Computed values

Y2IrPtIn4 (space group Amm2) | r²SCAN | 450 nm reflectance 50 % | 550 nm reflectance 52 % | 633 nm reflectance 53 % | 650 nm reflectance 54 %
CdZn3Se4 (space group I-42m) | EV93 | calculated energy band gap 1.79 eV [measured: CdZn3Se4 (alloy, F-43m): band gap = 2.46 eV (film, 15 K, photoluminescence)]
Ti<sub>4</sub>ZnInO<sub>2</sub> (space group P-6m2, no. 187), +1.2% biaxial strain in the (10-10) plane | r²SCAN (remark: without LO-TO splitting) | highest-frequency Γ mode without LO–TO splitting 472 1/cm
Rb3Li2PuF9 (space group P-3m1) | r²SCAN | Pu spin moment magnitude (with SOC) 3.33 μ_B | net spin moment with SOC 3.84 μB per formula unit
LaZnSi (space group I4<sub>1</sub>md, no. 109) | GGA-PBEsol | bulk elastic modulus 83 GPa
α-SnO (space group P4/nmm, no. 129) | r2SCAN+rVV10 | net magnetization 0.00 Bohr magnetons per atom
LaGdCu<sub>2</sub>O<sub>2</sub>Te<sub>2</sub> (space group P4mm, no. 99) | r2SCAN shifted to the HSE06 gap | long-wavelength limit of the optical refractive index n<sub>∞</sub> 2.79 | clamped-ion dielectric permittivity ε(∞) 7.78 | index of refraction at 589 nm 3.11 | Δn (long-wavelength limit) 0.050 | 589 nm birefringence 0.124 | direct optical absorption onset E<sub>onset</sub> at 1 μm⁻¹ 2.30 eV
Ti3PdC (space group I4/mcm) | r²SCAN | volume 14.2 Å³ per atom